Computed values

We ran r²SCAN+rVV10 on cubic SrF₂(111) deposited on single-layer ZrS₂ (remark: this method missed its lab check) and found that its out-of-plane static dielectric constant of the film is 6.39.

When substitutional As on the Si site in melt-quenched amorphous O₀.₄₅₄₅Hf₀.₁₈₁₈Si₀.₁₈₁₈N₀.₁₈₁₈ (avg. over sites) is calculated with DFT-HSE06 (remark: this method missed its lab check in oxides; a learned potential made the glass), the vertical CTL (0 → +1) vs. VBM is 0.41 eV, the vertical defect level below Ec, charge state 0 to +1 is 3.98 eV, the vertical CTL (0 → -1) vs. VBM is 3.21 eV and the vertical defect level below Ec, charge state 0 to -1 is 1.18 eV.

When the (11-22) face of Ta₅P₆ in P6₃/mcm, #193 is calculated with DFT-r2SCAN, the work function Φ is 4.8 eV.

When BeTlKCl₄ in P2₁/m, #11 is calculated with r²SCAN+rVV10, the electron effective mass along b is 1.4 m_e, the electron effective mass me* at 13° to [101] is 2.4 m_e and the electron effective mass me* at 8° to [10−1] is 3.3 m_e.

We ran DFT-r2SCAN on NiCe₃Si₃ in Imm2, #44 and found that its local magnetic moment on Ni is -0.17 μ_B.

When C8H7N9O8 in P-1 is calculated with r²SCAN+rVV10, the hull distance is 663 meV/atom, the E_coh per atom is 4.53 eV atom⁻¹ and the ρ is 1.83 g/cm³.

We ran r²SCAN+rVV10 on CuGaTe2 in R3m and found that its αs (opaque sample) is 68 %, its visible light transmittance of a 10 nm film is 55 %, its spectral extent of optical hyperbolicity is 0.00 eV and its average interband ε₂ between 800 and 2500 nm is 5.7.

When AcSeBr in P2₁/c, #14 is calculated with r²SCAN+rVV10, the total magnetic moment per atom is 0.0 μB per atom.

We ran r²SCAN + spin-orbit coupling on Ni15PdAl4 in P4/mmm and found that its spin magnetisation is 0.32 T.

When Pu₃DyNa₄S₈ in R-3m, #166 is calculated with r²SCAN shifted to the HSE06 gap (remark: 4f levels left out), the calculated absorption onset relative to the band gap is 0.01 eV, the direct optical absorption onset E_onset at 10 μm⁻¹ is 2.90 eV, the 589 nm absorption coefficient due to k-conserving transitions is 0.00 per μm and the η_max of an ideal 0.5 μm thick solar cell (direct transitions only) is 15.7 %.

We ran DFT-HSE06 on MnBaSiSe₄ in P2₁/m, #11 and found that its calculated energy gap is 2.4 eV.

When P vacancy in CdSbP in C2 is calculated with r²SCAN+rVV10 with HSE06 band edges, the donor level (+/0) above Ev is 0.70 eV and the donor level (+/0) below Ec is 0.01 eV.

We ran DFT-r2SCAN on WSc₆O₁₂ in R-3, #148 and found that its single-axis rms displacement u_rms (Sc, 298 K) is 0.070 Å, its single-axis rms displacement u_rms (W, 298 K) is 0.054 Å and its single-axis rms displacement u_rms (O, 298 K) is 0.078 Å.

We ran DFT-r2SCAN on Be2SiON2 in Cmc21 and found that its shear modulus μ is 167 GPa and its elastic modulus is 402 GPa.

When HgH₂SCl₂ in Cmc2₁, #36 is calculated with r²SCAN+rVV10, the number of electrons in occupied 5d states per Hg atom is 10, the VBM-referenced center of mass of the occupied Hg 5d partial DOS is -5.30 eV, the number of electrons in occupied 1s states per H atom is 0.6, the VBM-referenced center of mass of the occupied H 1s partial DOS is -5.26 eV, the number of electrons in occupied 3p states per S atom is 4.4 and the VBM-referenced center of mass of the occupied S 3p partial DOS is -3.59 eV.

We ran DFT-r2SCAN on CaZn2 in P63/mmc and found that its ħω_p,a is 4.7 eV and its plasma frequency ωp along c is 4.7 eV.

We ran DFT-r2SCAN on Rh₄Ge₃As in Pm, #6 and found that its incompressibility is 178 GPa.

When PtRh₂Sr₆ in P-31m, #162 is calculated with DFT-r2SCAN, the Sr-site Vzz is 5.09 ×10²¹ V/m², the η of the EFG at Sr is 0.94, the magnitude of the Sr quadrupole coupling constant is 37.5 MHz, the max. NQR freq. (Sr) is 5.79 MHz, the Rh-site Vzz is -0.27 ×10²¹ V/m² and the η of the EFG at Rh is 0.00.

We ran r²SCAN+rVV10 with HSE06 band edges on B on Ge's site in Sr3GeO in Pnma (in the growth that favours it most) and found that its formation energy (EF = Eg/2) is 2.40 eV.

When SnBa₂GeO₆ in R-3m, #166 is calculated with DFT-r2SCAN, the calculated Eg^dir is 1.90 eV.

We ran r²SCAN with HSE06 band edges on substitutional F on the O site in SmRbO₂ in R-3m, #166 (growth conditions most conducive to defect formation) (remark: further charges may be stable) and found that its formation energy (EF = Eg/2) is -0.18 eV.

We ran r²SCAN+U on FeMn₃O₈ in P6₃mc, #186 and found that its incompressibility is 138 GPa.

When In₃Ag₂La in C2/m, #12 is calculated with DFT-r2SCAN, the number of electrons in occupied 5s states per In atom is 1.2, the occupied In 5s band centre relative to EF is -5.53 eV, the number of electrons in occupied 5p states per In atom is 2.1 and the occupied In 5p band centre relative to EF is -2.80 eV.

When CoIrScO₆ in P312, #149 (lattice parameters set to LaIrCoO₆ values) is calculated with DFT-HSE06 (remark: doubtful), the calculated energy gap is 1.4 eV.

When SnRh₂MgO₆ in R3, #146 is calculated with DFT-r2SCAN, the static relative permittivity is 12.

We ran DFT-r2SCAN on SnIn₃O₆ in R-3, #148 and found that its average self-force constant of In is 193 N/m, its average self-force constant of Sn is 342 N/m and its average self-force constant of O is 143 N/m.

When Al₁₁CrCa in C2/m, #12 is calculated with DFT-r2SCAN, the number of electrons in occupied 3d states per Cr atom is 5.4, the occupied Cr 3d band centre relative to EF is -1.98 eV, the number of electrons in occupied 3p states per Al atom is 2.2 and the occupied Al 3p band centre relative to EF is -4.12 eV.

When Al₃InN₄ in Amm2, #38 (+3% (001) biaxial strain, out-of-plane dimension fixed) is calculated with DFT-r2SCAN, the E(ε) − E(0) is 25.15 meV/atom and the average of the two in-plane principal stresses (tension taken as positive) is 11.13 GPa.

In the lab, unstrained TeO2 (alpha-TeO2 tetragonal, P41212) shows a highest zone-centre phonon of 784 cm⁻¹ (single crystal, polarized Raman). We ran DFT-r2SCAN on TeO₂ in Fdd2, #43 (sheared by +3% between the [100] and [010] axes) (remark: without LO-TO splitting) and found that its highest-frequency Γ mode without LO–TO splitting is 764 cm^-1.

When In₂LaSr₃ in Pmc2₁, #26 is calculated with DFT-r2SCAN, the intraband plasma frequency is 1.54 eV, the Fermi-surface rms average of vF is 1.69 ×10⁵ m/s, the interconnect figure of merit ρλ is 38.9 ×10⁻¹⁶ Ω m², the minimum plasma frequency is 1.46 eV, the largest principal plasma frequency is 1.59 eV and the ρ0λ along the best axis is 33.9 ×10⁻¹⁶ Ω m².

When Pd₂Ni₂Ti₂ZrAs₄ in Pm, #6 is calculated with DFT-r2SCAN, the number of electrons in occupied 4d states per Pd atom is 9.1, the occupied Pd 4d band centre relative to EF is -4.09 eV, the number of electrons in occupied 4s states per As atom is 1.6, the occupied As 4s band centre relative to EF is -12.19 eV, the number of electrons in occupied 4p states per As atom is 3.8 and the occupied As 4p band centre relative to EF is -4.32 eV.

We ran r²SCAN+rVV10 on Bi₅La₄Ca in Immm, #71 and found that its absorptive part of the interband relative permittivity at 3 eV is 10 and its absorptive part of the interband relative permittivity at 5 eV is 9.8.